First-principles data

Within r²SCAN+rVV10, KSnAs(10-10) (P6_3mc) covered by SrS(100) (Fm-3m) is found to have a work of separation per unit area of 0.55 J m-2, a closest atomic contact across the interface of 2.65 angstrom and an interfacial dipole energy of -0.57 eV.

Within HSE06 + spin-orbit coupling, holes in CuAlTeSe [Cc] is found to have a thermopower at 900 K for a doping level of 1e+18 cm⁻³ of 671 uV/K, a thermopower at 900 K for a doping level of 1e+19 cm⁻³ of 474 uV/K, a thermopower at 900 K for a doping level of 1e+20 cm⁻³ of 288 uV/K and a thermopower at 900 K for a doping level of 1e+21 cm⁻³ of 138 uV/K.

tetragonal Ca4BiSbS [I4mm, no. 107] was studied in r²SCAN+rVV10, where its bismuth electric field gradient (V_zz) equals -25.8 ×10²¹ V/m², its (V_xx − V_yy)/V_zz at the Bi site equals 0.00, its Bi quadrupolar coupling constant C_Q (absolute value) equals 263 MHz, its highest nuclear quadrupole resonance frequency of bismuth equals 43.9 MHz, its antimony electric field gradient (V_zz) equals -12.2 ×10²¹ V/m² and its (V_xx − V_yy)/V_zz at the Sb site equals 0.00.

Within HSE, IrPCl2 [P3m1] is found to have a computed bandgap energy of 3.47 eV.

Pb3SnS2Te2 [P3m1] (at 6 GPa) was studied in GGA-PBEsol, where its lowest q = 0 optical phonon frequency ν_opt (minus sign if imaginary) equals -26.12 cm^-1.

Within HSE, wurtzite-stannite Cu2ZnGeS4 [Pmn21] (+1.6% uniaxial strain along [010], other dimensions held) is found to have a computed direct gap E_g,dir of 1.788 eV. Experiment gives unstrained Cu2ZnGeS4 (Pmn21) a smallest direct gap of 2.38 eV (300 K, electrolyte electroreflectance).

triclinic C4H5BrN2O [P-1, no. 2] (ε_biax = -3% in the (001) plane, all other strains zero) was studied in r²SCANh, where its computed direct gap E_g,dir equals 4.926 eV.

orthorhombic Hf3ZrGe2 [Fmm2, no. 42] was studied in r²SCAN, where its ρλ along the worst axis equals 31.0 ×10⁻¹⁶ Ω m².

monoclinic Rb2HOBr [P2_1/m, no. 11] (uniaxial ε_[001] = +1%, ε_⊥ = 0) was studied in r²SCAN, where its lowest q = 0 optical phonon frequency ν_opt (minus sign if imaginary) equals 36.53 cm^-1, its mean high-frequency relative permittivity equals 2.402 and its direction-averaged n(0) equals 1.550.

monoclinic Y2Pd3Ga9 [C2/c, no. 15] was studied in r²SCAN, where its ρλ along the worst axis equals 26.3 ×10⁻¹⁶ Ω m².

monoclinic Ba2YAg5S6 [C2/m, no. 12] was studied in r²SCAN, where its mean on-site interatomic force constant (IFC) for Ag equals 56 N/m, its mean on-site interatomic force constant (IFC) for Ba equals 68 N/m, its mean on-site interatomic force constant (IFC) for Y equals 103 N/m and its mean on-site interatomic force constant (IFC) for S equals 93 N/m.

Within TASK, rhombohedral CaTiH6 [R-3m, no. 166] is found to have a computed direct gap E_g,dir of 0.761 eV.

Within AM05, tetragonal YNi2GeP [I4mm, no. 107] (fixed YRu2GeP cell) is found to have a DOS within ~0.2 eV of E_F of 0.461 states/eV per atom.

cubic Cu5Sn [F-43m, no. 216] was studied in r²SCAN, where its Fermi-level density of states equals 0.41 per eV per atom.

Within HSE, monoclinic RbWBr6 [C2/c, no. 15] is found to have a computed direct gap E_g^dir of 1.01 eV.

orthorhombic Ni14RuIr [Amm2, no. 38] was studied in r²SCAN, where its density of states at the Fermi energy including spin-orbit interaction equals 1.17 per eV per atom and its cohesive energy with SOC equals 4.73 eV/atom.